First-principles data

r2SCAN predicts that Hf3Re2N (space group P4132) has a bulk modulus of 228 GPa.
r2SCAN predicts that In3MgRh4 (space group #139) has an electrons per atom (filled shells, Rh 4d) of 8.6, a band centre from the Fermi level (filled shells, Rh 4d) of -2.32 eV, an electrons per atom (filled shells, In 5s) of 1.0, a band centre from the Fermi level (filled shells, In 5s) of -6.72 eV, an electrons per atom (filled shells, In 5p) of 2.1 and a band centre from the Fermi level (filled shells, In 5p) of -3.84 eV.
r2SCAN gives Mo2Ni6P3 (space group #59) an elastic constant (C44) of 67.3 GPa, an elastic constant (C55) of 121 GPa and an elastic constant (C66) of 104 GPa.
HSE06 predicts that Eu2FeH6 (space group Fm-3m) (-0.5% biaxial strain in the (001) plane) has a magnetic moment of 1.56 μB per atom.
r²SCAN+U gives FeO6OsTl (space group #149) a mean Bader basin volume (Tl) of 16.4 Å³, a mean Bader basin volume (Fe) of 7.4 Å³, a mean Bader basin volume (Os) of 9.9 Å³ and a mean Bader basin volume (O) of 12.5 Å³.
PBEsol+DMFT gives BC4CuN4 (space group #215) (-2% biaxial strain parallel to (110)) a largest lasting moment of a d shell in the paramagnet of 0.002 μB and a largest instantaneous moment of a d shell of 0.328 μB.
r²SCAN+rVV10 gives BaSe3 (space group Pc) (at 300 K) a frequency below which heat is carried in 100 nm grains (50%) of 26 cm-1 and a frequency below which heat is carried in 100 nm grains (90%) of 88 cm-1.
HSE06+D3(BJ) gives AsCl2F (space group #8) (remark: doubtful: it relaxed to a cell whose proportions differ from the given one's by over 8%) a volume of 26.2 Å³ per atom.
r2SCAN gives In2Sn4Bi (space group Cmmm) a formation energy of 0.18 eV per atom.
r2SCAN gives interstitial H in MgIn2GeN4 (space group I-42m) (remark: may include the filling of a band) a binding energy of one added H atom of -1.13 eV.
LDA+SOC predicts that A15 PtV3 has a density of states within about 0.4 eV of the Fermi level of 1.273 states/eV per atom.
r²SCAN+rVV10 gives Hf3MnSe8 (space group #166) a shear modulus of 16.8 GPa, a Young's modulus of 43.2 GPa, a Poisson ratio of 0.28, a density of 6.81 g/cm³, a hydrostatic bulk modulus of 27.1 GPa and a universal anisotropy index of 6.3.
r2SCAN gives Li2B10H10 (space group P6422) (remark: without LO-TO splitting) a highest zone-center phonon of 2605 cm⁻¹.
sX-LDA predicts that B-O5Ta2 (space group #15) has a computed smallest direct gap of 4.470 eV. In the lab, O5Ta2 (Amm2) shows a band gap of 4.0 eV (powder, diffuse reflectance).
r2SCAN gives Co3Ir (space group P-1) a density of 13.01 g/cm³, a cohesive energy of 5.29 eV/atom and a states at Fermi level of 0.87 per eV per atom.
r2SCAN gives Ca2Zn2Ge3 (space group Cmcm) a wavelength (dip in reflectance) of 620 nm and a reflectance (dip in reflectance) of 49 %.
r²SCAN+rVV10 gives As3La8SbTe4 (space group #166) a computed band gap with spin-orbit coupling of 0.00 eV.
r²SCAN+rVV10 gives CmPSe4 (space group P-1) a field gradient Vzz (P) of -1.66 ×10²¹ V/m² and a field gradient's asymmetry (P) of 0.48.
optB86b-vdW predicts that Bi2S3 (space group P21/c) has a computed smallest direct gap of 0.578 eV. When Bi2S3 (Pnma) is measured, the smallest direct gap is 1.7 eV (electrodeposited film).
r2SCAN gives La3TaPd12 (space group P4/mmm) an absorption of a small sphere in water (400 to 700 nm) of 9.1 μm²/μm³ and an absorption of a small sphere in water (700 to 1350 nm) of 3.1 μm²/μm³.
G₀W₀@r²SCAN predicts that ordered Mg0.4Cd0.6Te0.2S0.8 (space group #119) has a computed band gap by G0W0 of 2.23 eV.
r2SCAN gives Be3CoCu2Fe (space group #63) (remark: the magnetic order is undecided) a largest atomic moment of 2.11 μB, a magnetisation of 0.37 T and a size of the spin polarisation at Fermi level of 39 %.
r2SCAN gives MgSnSr (space group #186) an absorption of a small sphere in water (400 to 700 nm) of 13 μm²/μm³ and an absorption of a small sphere in water (700 to 1350 nm) of 1.1 μm²/μm³.
r2SCAN predicts that HfN4TaY2 (space group #10) has an elastic constant (C11) of 440 GPa, an elastic constant (C12) of 121 GPa, an elastic constant (C13) of 143 GPa, an elastic constant (C22) of 439 GPa, an elastic constant (C23) of 147 GPa and an elastic constant (C33) of 438 GPa.